According to r²SCAN, Bi5 Na1 O18 Ta4 in Cm, #8 has a formation energy from the elements of -2.31 eV per atom. According to r²SCAN+U, MnVO(PO4) in P-1 has an rms atomic displacement of manganese per Cartesian direction at 298 K of 0.083 Å, an rms atomic displacement of vanadium per Cartesian direction at 298 K of 0.066 Å, an rms atomic displacement of phosphorus per Cartesian direction at 298 K of 0.063 Å and an rms atomic displacement of oxygen per Cartesian direction at 298 K of 0.082 Å. According to r²SCAN+rVV10, Au1 Cl1 Te1 in P21/c, #14 has a V/N of 26.9 Å³/atom. According to r²SCAN, ZrCu6Si2 in P4/mmm has a V/N of 13.1 Å³/atom. At the PET-OMAD-S (machine-learned potential) level, Ti4CSb2N in P-3m1 shows a lowest ω_opt(Γ) (< 0 if imaginary) of 82.04 cm⁻¹. According to r²SCAN+rVV10, against HSE06's band edges, a hydrogen interstitial (H_i) in As1 Bi1 Cl3 Lu1 in P-3, #147 has a donor ionization energy of 1.61 eV and a formation energy of interstitial H⁺ with the Fermi level at the valence band maximum of 0.98 eV. At the r²SCAN level, Pt1 Rh4 Ti5 in P4/mmm, #123 shows a formation energy from the elements of -0.82 eV per atom. According to r²SCAN+rVV10 with HSE06 band edges, P213 RuGe(100) on Fd-3m C(100) has a barrier height for holes going from RuGe to C of 0.942 eV and a barrier height for electrons going from C to RuGe of -3.81 eV. At the r²SCAN+rVV10 level, sulvanite Cu3VS4 in P-43m, #215 shows a density ρ of 4.04 g/cm³, an energy above the convex hull of competing phases of -98 meV/atom and a cohesion energy of 4.40 eV per atom. Measurements on Cu3VS4 (P-43m) find a density of 4 g/cm³ (sulvanite, specific gravity, natural mineral). At the HSE06 level, Cl4 Gd1 La3 O4 in Pmm2, #25 shows a calculated minimum direct band gap of 5.75 eV. At the r²SCAN level, the (001) surface of ScVO4 in Cmcm (ending in half a plane of Sc over O) shows a surface energy of 0.95 J m⁻². According to r²SCAN, Cu1 Fe5 in Cmmm, #65 has a DOS at E_F of 0.83 per eV per atom. According to r²SCAN, MgZnSe2 in P3m1 has a calculated largest spacing between adjacent energy levels near the Fermi level of 2.246 eV and a calculated highest occupied to lowest unoccupied eigenvalue gap of 2.246 eV. At the r²SCAN+rVV10 level, the (10-1) surface plane of F7 H8 N2 Pa1 in P21/c, #14 (F termination above F, from the bulk band edges) shows an E_vac − E_VBM of 9.32 eV. According to LDA, the (011) surface plane of As4 Sc5 Te1 in Immm, #71 has a vacuum work function of 4.32 eV. At the r²SCAN+rVV10 level, wolframite-type ZnWO4 (010) covered by Cu (001) (remark: this method failed a lab check: a work of adhesion's change between two substrates) shows a work of separation of 0.960 J m⁻², an effective work of adhesion min(W_sep, 2γ_metal) of 0.959 J m⁻² and a contact angle θ of 122 °. At the SCAN level, CuInTe2 in Pmn21 shows a formation energy from the elements of -0.27 eV per atom. In experiments on CuInTe2 (I-42d), the formation enthalpy is -107.1 kJ/mol. At the HSE06 level, Bi2 Fe1 O6 Ti1 in P21/c, #14 shows a magnitude of the largest Fe magnetic moment within atomic spheres of 3.45 μ_B. At the r²SCAN+rVV10 level, Ca1 Cd1 K2 Sb2 in P-4m2, #115 shows a V/N of 34.0 Å³/atom. According to r²SCAN, LaMg4Ga2 in P42/mnm has a 4p orbital population per Ga atom (occupied states) of 3.4 and a band center ε_4p − E_F of occupied Ga states of -1.90 eV. According to r²SCAN, C6H5N3 in P21/m, #11 has a V/N of 10.9 Å³/atom. In the lab, it shows a volume of 10.31 Å³/atom (120 K, diffraction). According to r²SCAN+rVV10, In1 Sn1 Te3 in C2/m, #12 has a formation energy from the elements of -0.26 eV per atom. According to OFR2, CrB-type ZrSi (-3% strain applied along the [001] axis) has a calculated band-gap energy of 0.00 eV. Measurements on unstrained ZrSi (phase not stated) find a band gap of 0 eV (metallic, no gap). According to r²SCAN with HSE06 band edges, Al on Zn's site in AgZnPS4 in Pna21 (in the growth that favours it most) (remark: further charges may be stable) has a defect formation energy with E_F halfway between the VBM and CBM of 1.01 eV.